Calculated properties

At the DFT-PBEsol level, stishovite (SiO2) (under an applied pressure of 2.5 GPa) (remark: without LO-TO splitting) shows a highest-frequency Γ mode without LO–TO splitting of 936 1/cm. Experimentally, SiO2 (rutile (stishovite), P42/mnm) at ambient pressure has a highest zone-centre phonon of 967 cm⁻¹ (Raman scattering).
According to DFT-r2SCAN, antifluorite Rb2Te has an atomic volume of 52.1 A^3/atom.
According to DFT-PBE, Eu2NbMoN4 (P2/m) has a theoretical energy gap of 0.00 eV.
At the r2SCAN+rVV10 level, ZrOCl2 (P6_3/mmc, No. 194) shows an atomic volume of 18.6 A^3/atom.
At the HSE06, of the electrons alone, at long wavelengths level, CuScO2 (R-3m) shows a refractive index anisotropy (Δn) of 0.029 and a refractive index n of 2.196.
At the DFT-r2SCAN level, PbTl3Li4 (Im-3m, No. 229) shows a theoretical energy gap of 0.00 eV.
According to optB88-vdW, Ge2BrCl3 (P2_1, No. 4) has a formation enthalpy of -0.88 eV atom⁻¹.
At the revPBE level, B4SbAs2P (P-42m, No. 111) (remark: doubtful) shows an electron effective mass of 0.31 mₑ.
According to r2SCAN+rVV10, L-SbOF has a magnetization M of 0.00 μ_B/atom.
According to DFT-PBE, rock-salt PbSe (Fm-3m) (-0.8% biaxial strain in the (110) plane) has a theoretical E_g^dir of 0.209 eV. Experimentally, unstrained PbSe (rocksalt, Fm-3m) has a smallest direct gap of 0.29 eV (300 K, direct).
According to PBE linear response, mean field, Ga6MnSc2 (Fm-3m, No. 225) (transition: Curie) has a MFA Curie temperature from linear-response J_ij of 678 K.
At the vdW-DF-cx level, TiAs2SeS4 (C2) shows a formation enthalpy of -0.56 eV atom⁻¹.
At the DFT-r2SCAN level, Ir6Mn6Re (I4mm, No. 107) shows a crystal density of 15.39 g/cc, an energy relative to the most stable decomposition products of 34 meV/atom, a crystal binding energy relative to isolated atoms of 5.77 eV atom⁻¹ and a density of states at the Fermi level of 0.47 per eV per atom.
At the DFT-r2SCAN level, Al3NiZr2 (P6_3/mmc, No. 194) shows a crystal density of 5.38 g/cc, an energy relative to the most stable decomposition products of 9 meV/atom, a crystal binding energy relative to isolated atoms of 5.10 eV atom⁻¹ and a density of states at the Fermi level of 0.60 per eV per atom.
According to DFT-PBEsol, GeSiO4 (Cmmm, No. 65) (+1.2% uniaxial strain parallel to [001]) has a lowest q = 0 optical phonon frequency ν_opt (minus sign if imaginary) of 185.6 1/cm.
At the DFT-r2SCAN level, CsHSO4 (P21) shows a crystal density of 3.32 g/cc, an energy relative to the most stable decomposition products of -19 meV/atom and a crystal binding energy relative to isolated atoms of 4.15 eV atom⁻¹. As measured, CsHSO4 (P21/c) has a density of 3.352 g/cm³ (289 K).
At the DFT-PBE level, rhombohedral KNbO3 (R3m) (+0.5% uniaxial strain along [0001]) shows an E_strained − E_unstrained of 0.100 meV/atom and an applied uniaxial stress (σ > 0 for tension) of 0.802 GPa.
According to PET-OMat-S (machine-learned potential), Al2Ta3Ti3 (R32, No. 155) has a bulk modulus B_0 of 139 GPa.
According to r2SCAN+rVV10, Ag3Cs3Sb2 (R-3m, No. 166) has an energy liberated on incorporation of O2 of 5.98 eV per molecule and an O2 uptake by weight in the first reaction step of 2.5 %.
At the DFT-PBE level, 2H-SiC (P6_3mc, No. 186) shows an atomic volume of 10.6 A^3/atom. Measurements on it find a volume of 10.34 Å³/atom (diffraction).
At the DFT-PBEsol level, NaNSe3 (R-3c, No. 167) shows a crystal density of 3.524 g/cc, a nearest-neighbor distance averaged over all atoms of 2.075 Å, an a-axis length of 5.722 Å, a c-axis lattice parameter of 27.31 Å and an average distance from the Se site to its first coordination shell of 1.846 Å.
According to DFT-r2SCAN, Ba2TiPoO6 (R-3) has a formation enthalpy of -2.66 eV atom⁻¹.
At the VASP (PBE+U) level, Al6Ga30N36:(Li–O) shows a defect level (VBM = 0) of 1.057 eV, a hole-capture barrier energy of 0.135 eV, a log₁₀ of the hole capture coefficient C_p of -6.04 cm³/s and a radiative capture coefficient for electrons of 0.156 10⁻¹³ cm³/s.
At the r2SCAN+U+rVV10 level, Al3CrO8H4 (R3m, No. 160) shows a crystal density of 3.44 g/cc and an energy relative to the most stable decomposition products of 30 meV/atom.
According to DFT-PBEsol, CaZn2 (P6/mmm) (wavelength: 633, thickness: 10) has a C* (CIE L*C*h) of 1, a fraction of incident solar radiation absorbed by a flat surface of 24 %, a light transmittance τ_v of a layer of thickness 10 nm under daylight illumination of 47 % and a difference in reflectivity between polarization directions at a wavelength of 633 nm of 46 points.
At the GLLB-SC level, ZnPbS2 (P-4m2, No. 115) shows an electron effective mass of 0.37 mₑ.
According to PET-MAD-S 1.6 (machine-learned potential), rock-salt HfC (under an applied pressure of 8 GPa) (remark: without LO-TO splitting) has a highest-frequency Γ mode without LO–TO splitting of 443 1/cm.
According to DFT-PBEsol, TbB2C2 (P4/mbm, No. 127) has an average linear CTE at 300 K from full quasi-harmonic PBEsol calculations of 6.5 ppm/K, a proportion of the expansion from γ > 0 modes offset by γ < 0 modes at 300 K in PBEsol of 0.0 % and a magnitude of the average linear CTE at 300 K from PBEsol of 6.3 ppm/K.
According to DFT-r2SCAN, ZnHgTe2 (P3m1) has a G_VRH of 17.95 GPa, a Young's modulus (Voigt–Reuss–Hill average) of 47.34 GPa, a second-order elastic constant C11 of 66.28 GPa, a second-order elastic constant C12 of 32.88 GPa and a second-order elastic constant C13 of 26.47 GPa.
At the DFT-r2SCAN level, Heusler BiPd2Dy (remark: 4f moments left out) shows a magnetization M of 0.00 μ_B/atom.
According to PBE+D3, rock-salt RbF has a theoretical energy gap of 5.52 eV. Experimentally, RbF (Fm-3m) has a band gap of 10.4 eV.
At the DFT-PBEsol level, Cs3NaI4 (Pm-3m) shows a mean high-frequency relative permittivity of 2.958, a polarization-averaged long-wavelength refractive index of 1.720 and a n_e − n_o of 0.000.